Calculated properties

| Crystal | Symmetry | System | experimental value | Functional | Remark | Result |
|---|---|---|---|---|---|---|
| Ra3Hg | P63/mmc | - | - | r2SCAN | - | volume 63.7 Å³ per atom |
| Na1 O2 Rh1 | No. 166 | at the lattice parameters of CuRhO2 | - | PBE | - | lowest optical phonon at the zone centre (negative if imaginary) -187.7 cm⁻¹ |
| H11 W9 | No. 166 | - | - | r2SCAN | - | density 16.72 g/cm³; energy above competing phases 214 meV/atom; cohesive energy 4.66 eV/atom; states at Fermi level 0.23 per eV per atom |
| zinc-blende ZnSe | F-43m | - | C44 = 40.7 GPa (cubic, single crystal, 298 K), Poisson's ratio = 0.28 (sphalerite, CVD material), longitudinal speed of sound = 4.27 km/s (298 K), transverse speed of sound = 2.46 km/s, Debye temperature = 275 K (low-temperature limit) | PBE | - | elastic constant C44 37.07 GPa; Poisson's ratio (Hill average) 0.294; longitudinal speed of sound in a polycrystal 4.280 km/s; transverse speed of sound in a polycrystal 2.310 km/s; elastic Debye temperature 268.0 K |
| ruthenium oxide | No. 136 | +0.75% strain applied along the [110] axis | unstrained RuO2 (P42/mnm): volume = 10.46 Å³/atom (diffraction) | GFN1-xTB (tight binding) | - | volume 10.6 Å³ per atom |
| Zn1 Zr8 | No. 189 | - | - | r²SCAN+rVV10 | the magnetic order is undecided | magnetic moment 0.23 μB per atom |
| α-moly disilicide(110) | No. 139 | 9.0 Å thick film | MoSi2 (I4/mmm): work function = 4.5 eV (approximate mid-value of reported values) | r2SCAN | - | work function 4.13 eV |
| Al1 C1 Sc3 | No. 221 | at the lattice parameters of Ti3AlC | - | PBEsol | - | mean distance to the nearest neighbour 2.242 Å; mean distance from the Sc site to its 2 nearest neighbours 2.071 Å |
| Ge1 Sc2 | No. 194 | - | - | r2SCAN | - | formation energy -0.67 eV per atom |
| Ni3InN | Pm-3m | - | - | PET-OMAD-S (machine-learned potential) | - | shear modulus (Hill average) 68.69 GPa; Young's modulus (Hill average) 184.3 GPa; elastic constant C11 302.3 GPa; elastic constant C12 139.9 GPa; elastic constant C44 61.40 GPa; Poisson's ratio (Hill average) 0.342 |
| fcc iridium | No. 225 | at 5 gigapascals | Ir (Fm-3m) at ambient pressure: electron–phonon coupling constant = 0.34 (by McMillan's formula, inverted McMillan formula from Tc and the Debye temperature) | r2SCAN | - | electron-phonon coupling constant λ 0.412; electrons' mean free path at 300 K 9.066 nm |
| Cu2 Li1 Si1 | No. 225 | - | - | r²SCAN, from the Fermi surface | - | mean plasma frequency 7.78 eV |
| cubic aluminium arsenide | - | - | volume = 22.67 Å³/atom (diffraction) | PET-MAD-S 1.6 (machine-learned potential) | - | volume 22.9 Å³ per atom |
| As1 Ga3 N2 | No. 119 | - | - | PBE+D3 | doubtful: it includes the strain energy of another functional's geometry | formation energy -0.22 eV per atom |
| CeOF2 | P63/mmc | - | - | r2SCAN | - | shear modulus 51 GPa; Young's modulus 140 GPa |
| ordered Ga0.75Al0.25N | No. 25 | - | - | HSE06 | - | formation energy -0.78 eV per atom |
| In2 Rh3 S2 | No. 166 | - | - | PBEsol | - | phonon-limited resistivity at 300 K 60.4 μΩ cm |
| LiBaF3 | Pm-3m | - | - | r2SCAN | - | volume 12.6 Å³ per atom |
| Ca1 Cu1 La1 Si2 | No. 63 | - | - | r2SCAN | - | volume 22.5 Å³ per atom |
| Cl1 Mg2 N4 Y3 | No. 164 | - | - | r2SCAN | - | formation energy -1.70 eV per atom |
| AgCr2Se3Cl | Ima2 | - | - | r²SCAN fit to orders, mean field | - | mean-field Curie temperature by the fit to orders 421 K |
| rock salt lead monoselenide | - | [001] axis strained by +3.6%, remaining dimensions unchanged | unstrained PbSe (rocksalt, Fm-3m): smallest direct gap = 0.29 eV (300 K, direct) | GW (G₀W₀@PBEsol) | - | theoretical smallest direct gap 0.677 eV |
| calcium titanium trioxide | No. 161 | temperature: 300 | - | r2SCAN | - | lattice thermal conductivity in its best direction at 300 K by the Boltzmann equation in r2SCAN 5.34 W/(m K); mean lattice thermal conductivity with one isotope of each element at 300 K by the Boltzmann equation in r2SCAN 5.15 W/(m K); share of the heat-carrying phonons' scattering that is by four-phonon collisions at 300 K by the Boltzmann equation in r2SCAN 9 %; free path beyond which half of the heat is carried at 300 K by the Boltzmann equation in r2SCAN 14.3 nm |
| Co2HfGa | Fm-3m | - | - | r2SCAN | - | formation energy -0.46 eV per atom |